Computed values

chalcopyrite copper iron sulfide / r2SCAN / EFG tensor eigenvalue V_zz for Cu 0.87 ×10²¹ V/m² / EFG asymmetry parameter η at the Cu site 0.00 / Cu quadrupolar coupling magnitude 4.63 MHz / frequency of the uppermost Cu NQR line 2.32 MHz / EFG tensor eigenvalue V_zz for Fe 0.097 ×10²¹ V/m² / EFG asymmetry parameter η at the Fe site 0.00
anti-CdI2-type dititanium oxide [No. 164], titanium-site arsenic, 1 of 18 replaced / HSE06 / mean density of states in a window of roughly ±0.4 eV centred on E_F 0.301 states/eV per atom
monoclinic YAgGa intermetallic [No. 12] / HSE06 / mean density of states in a window of roughly ±0.2 eV centred on E_F 0.392 states/eV per atom / Voigt–Reuss–Hill shear modulus 43.89 GPa / VRH Young's modulus 111.0 GPa / Poisson's ratio from the Hill-averaged bulk and shear moduli 0.265 / longitudinal wave speed c_L in a polycrystal 4.448 km s⁻¹ / transverse sound velocity v_t of the polycrystalline aggregate 2.515 km s⁻¹
tungsten molybdenum germanide WMoGe2, slab model of the (11-20) surface, thickness ~10 Å, C replacing the outermost Ge atoms / PBEsol / average nearest-neighbor distance 2.359 Å / vertical distance between the top and bottom atoms 7.271 Å / distance from a substituted site to the nearest host atom in the film 2.107 Å
monoclinic cadmium zinc phosphide CdZnP4 [No. 14] / r2SCAN / V/N 21.4 A^3/atom
KSrYCl6 [P-31c] / r2SCAN+rVV10 / mean Bader charge on potassium atoms 0.88 e / mean Bader charge on strontium atoms 1.63 e / mean Bader charge on yttrium atoms 2.19 e / mean Bader charge on chlorine atoms -0.78 e
cubic Ba2CaSeO6 [No. 225] / r2SCAN / average vibrational frequency of the barium atoms 109 1/cm / average vibrational frequency of the calcium atoms 251 1/cm / average vibrational frequency of the selenium atoms 321 1/cm / average vibrational frequency of the oxygen atoms 413 1/cm
CsSn2MoF8 [P-1] / r2SCAN+U / Sn–F nearest-neighbor distance 2.00 Å / Mo–F nearest-neighbor distance 2.07 Å / Cs–F nearest-neighbor distance 2.93 Å
cubic yttrium platinum germanide YPt4Ge12 [No. 204] / r2SCAN / DOS(E_F) (with SOC) 0.49 per eV per atom
a-Hf0.44Y0.35Ti0.21O1.825 / r2SCAN+rVV10 (remark: a learned potential made the glass) / harmonic c_V at 500 K 0.425 J g⁻¹ K⁻¹ / harmonic c_V at 600 K 0.439 J g⁻¹ K⁻¹
half-Heusler NdPdBi / r2SCAN+rVV10 and r2SCAN / elastic stiffness C11 146 GPa / elastic stiffness C12 55.2 GPa / elastic stiffness C44 38.9 GPa
triclinic cesium lead vanadium iodide CsPbVI6 [No. 1] / HSE06 / calculated band gap 1.77 eV
triclinic CuAu2PO4 [No. 1] / self-consistent phonons (a learned potential corrected by r2SCAN, on DFT's structure as the potential relaxed it when warm) / F_vib(300 K, SCPH, r2SCAN-corrected MLIP) 24.1 meV/atom / degree of anharmonicity at 300 K (SCPH, machine-learned potential corrected to r2SCAN) 0.26
orthorhombic strontium zinc oxysulfide (SrZnOS) [No. 63] / HSE06 / calculated band gap 3.63 eV
Ba3Rh4Ga4 [I-43m] / r2SCAN / wavelength of the dip in reflectivity 520 nm / reflectance at the local minimum of the reflection spectrum 37 %
monoclinic calcium uranium titanium oxide Ca3UTi4O12 [No. 6] / r2SCAN+U / magnetisation μ_0M 0.20 T / spin polarisation P(E_F) 100 %
rhombohedral Ca3Pt7Al2 intermetallic [No. 166] / r2SCAN / formation enthalpy -1.07 eV/atom
monoclinic calcium iron oxide CaFe5O7 [No. 11] / r2SCAN+U shifted to the HSE06 gap / calculated absorption onset relative to the band gap 0.39 eV / direct-transition absorption onset at α = 10 × 10⁴ cm⁻¹ 1.91 eV / α at 589 nm (direct transitions only) 1.5 per μm / ideal solar cell efficiency η (thickness L = 0.5 μm, direct absorption) 20.9 %
(HCl)(Cl2) [P-1] / r2SCAN+rVV10 / electron effective mass m_n* (density of states) 4.1 m_0 / electron effective density of states (Nc) at 300 K 2.1e+20 cm⁻³ / gap to the next-higher conduction band 0.01 eV / hole effective mass 3.2 m_0 / density-of-states mass m_d* for holes 7.9 m_0 / 300 K effective density of valence-band states N_V 5.5e+20 cm⁻³
orthorhombic strontium titanate (SrTiO3) [No. 38] / PET-MAD-S 1.6 (machine-learned potential) / V/N 11.9 A^3/atom; vs lab value: SrTiO3 (Pm-3m): volume = 11.85 Å³/atom (diffraction)
Tb3InS [Pnma], (201) surface / r2SCAN (remark: on the In side of (201), with the saddle 0.55 eV below the gas) / r2SCAN NH3(g) dissociative chemisorption barrier 0.00 eV
Ca3Cu6Sn5 [Immm] / r2SCAN / number of 3d electrons per copper atom in filled states 9.8 / occupied Cu 3d band center relative to the Fermi level -3.23 eV / number of 5s electrons per tin atom in filled states 1.6 / occupied Sn 5s band center relative to the Fermi level -7.55 eV / number of 5p electrons per tin atom in filled states 3.4 / occupied Sn 5p band center relative to the Fermi level -2.81 eV
tetragonal yttrium tantalum germanide YTaGe [No. 139] / r2SCAN / EFG tensor eigenvalue V_zz for Ge -0.32 ×10²¹ V/m² / EFG asymmetry parameter η at the Ge site 0.00 / Ge quadrupolar coupling magnitude 1.53 MHz / frequency of the uppermost Ge NQR line 0.255 MHz
orthorhombic YCuAlGa intermetallic [No. 36] / PBEsol / mean density of states in a window of roughly ±0.2 eV centred on E_F 0.413 states/eV per atom / Voigt–Reuss–Hill shear modulus 55.74 GPa / VRH Young's modulus 139.6 GPa / Poisson's ratio from the Hill-averaged bulk and shear moduli 0.252 / longitudinal wave speed c_L in a polycrystal 5.313 km s⁻¹ / transverse sound velocity v_t of the polycrystalline aggregate 3.059 km s⁻¹